Calculations on PdPt5AlIn (Immm) with DFT-PBEsol yield a mean atomic volume of 15.2 Å3/atom.
With DFT-r2SCAN, we obtain for LiBa$_2$TcN$_4$ (No. 11) a mean atomic volume of 17.1 Å3/atom.
With DFT-r2SCAN, we obtain for SrVAsO$_6$ (No. 163) a mean atomic volume of 12.7 Å3/atom.
Calculations on PdZn$_5$ (No. 10) with BEEF-vdW yield a mean atomic volume of 14.9 Å3/atom.
With PET-OMat-S (machine-learned potential), we obtain for TiNb2Ge6 (C222) a mean atomic volume of 16.4 Å3/atom.
Calculations on FeZrTe (No. 216) with r2SCAN+rVV10 yield a mean atomic volume of 18.4 Å3/atom.
With DFT-r2SCAN, we obtain for Ti$_2$Rh (No. 139) ((100) biaxial strain, ε = +0.5%) a mean atomic volume of 15.3 Å3/atom.
Calculations on BaB$_2$HfO$_6$ (No. 148) with mBEEF yield a mean atomic volume of 13.1 Å3/atom. In the lab, BaB2HfO6 (R3c) shows a volume of 13.00 Å³/atom (295 K, diffraction).
Calculations on chalcopyrite CuAlS$_2$ (No. 122) with DFT-HSE06 yield a mean atomic volume of 18.7 Å3/atom. In the lab, CuAlS2 (I-42d) shows a volume of 18.38 Å³/atom (diffraction).
Calculations on Pd$_2$GaSi (No. 123) with PET-OMat-S (machine-learned potential) yield a mean atomic volume of 14.8 Å3/atom.
With PET-MAD-S 1.6 (machine-learned potential), we obtain for Ti$_2$Nb (No. 139) a mean atomic volume of 17.5 Å3/atom.
Calculations on Ba$_2$IrPtSe$_6$ (No. 225) (4 GPa) with DFT-PBEsol yield a mean atomic volume of 23.7 Å3/atom.